Calculated properties

Crystal & Space group & Case & Method & Remark & Conduction-band effective mass [m₀] & experimental value \\
\hline
GaAl$_2$B$_2$N$_5$ & Imm2 & - & SCAN & - & 0.42 & - \\
Rb$_2$Ca$_2$SbBi & P4mm & - & r2SCAN meta-GGA & - & 0.22 & - \\
SrRu2O6 & P-31m & - & r2SCAN meta-GGA & - & 5.70 & - \\
Ba$_2$MgS$_2$Cl$_2$ & I4/mmm & - & r2SCAN+rVV10 & - & 0.72 & - \\
Ca$_3$Mg$_2$Cu$_2$As$_4$ & P$\bar{3}$m1 & - & vdW-DF-cx & - & 0.41 & - \\
K2MoO4 & C2/m & - & r2SCAN meta-GGA & - & 3.50 & - \\
ordered Ta$_{0.25}$Nb$_{0.75}$CoGe & P$\bar{4}$3m & - & OFR2 & - & 0.26 & - \\
ordered Rb$_{1.5}$Na$_{0.5}$MnO$_4$ & P$\bar{3}$m1 & - & r2SCAN+U & - & 4.80 & - \\
Li$_2$Ag$_2$TiS$_4$ & C222 & - & DFT (PBEsol) & - & 1.36 & - \\
Mg$_2$Cd$_4$Se$_4$TeS & Cm & same cell size and shape as Mg$_2$Zn$_4$Se$_4$TeS & M06-SX & doubtful: a control may not isolate what it is meant to, or may not be quite as described & 0.16 & - \\
InAsS$_2$Se$_2$ & C2 & - & DFT (PBEsol) & - & 0.61 & - \\
Ca$_2$AsP$_3$N$_8$ & P1 & - & r2SCAN+D4 & - & 0.95 & - \\
C$_{16}$H$_{18}$Se$_2$ & P$\bar{1}$ & - & r2SCAN+rVV10 & - & 1.40 & - \\
manganese(III) carbonate (Mn$_2$(CO$_3$)$_3$) & P1 & - & r2SCAN+U & - & 2.70 & - \\
ordered RbIn$_{0.5}$Ga$_{0.5}$Br$_3$ & Fm$\bar{3}$m & - & r2SCAN+rVV10 & - & 0.25 & - \\
PtSnMoS$_6$ & P312 & - & r2SCAN meta-GGA & doubtful: the gap is so narrow that the bands may be inverted & 0.76 & - \\
Ba$_3$ZnP$_2$O & P4/mmm & pressure: 1.5 GPa & HLE17 & doubtful & 0.74 & - \\
δ-gallium selenide & P6$_3$mc & [1$\bar{1}$00], [11$\bar{2}$0] shear strain component = +1.5% & GAM & - & 0.13 & unstrained GaSe (phase not stated): electron mass 1.6 m_e (along c, indirect-gap conduction band minimum) \\
NaSb$_5$O$_8$ & P$\bar{1}$ & - & r2SCAN meta-GGA & - & 1.80 & - \\
La2CuCoO6 & P21/c & - & r2SCAN+U & - & 1.40 & - \\
BaTiRuO$_6$ & P312 & - & r2SCAN meta-GGA & - & 5.60 & - \\
CO2 & P42/mnm & at 1.5 GPa & rVV10 & - & 0.74 & - \\
CuNi$_2$Ge$_4$O$_{12}$ & P$\bar{1}$ & - & r2SCAN+U & - & 10.00 & - \\
Ac(OH)$_2$I & P2$_1$/m & - & r2SCAN+rVV10 & - & 0.57 & - \\
BaGa$_2$O(BO$_3$)$_2$ & R32 & - & r2SCAN meta-GGA & - & 0.57 & - \\
dicalcium uranate (Ca$_2$UO$_5$) & P2$_1$/c & - & r2SCAN meta-GGA & - & 45.00 & - \\
ordered Sn$_{0.5}$Si$_{1.5}$GeN$_4$ & Pm & - & DFT-LDA & - & 0.40 & - \\
SrCuTiSe$_3$ & Cmcm & - & r2SCAN meta-GGA & - & 1.30 & - \\
bismuthinite (bismuth sulfide) & Pnma & biaxially strained by +1.5% in the (100) plane & r2SCAN+rVV10 & doubtful: the result may have an error that comes from the set-up or the analysis & 0.55 & Bi2S3 (Pnma): electron mass 0.76 m_e (polycrystal, 3.4e+19 carriers per cm³, 295 K) \\
Tl$_3$Bi$_2$PuSe$_6$ & C2/m & - & r2SCAN+rVV10 & - & 0.53 & - \\
Al4BAs3P2 & R3m & - & DFT-LDA & - & 0.14 & - \\
CaNiF6 & R-3 & - & r2SCAN+U & - & 9.60 & - \\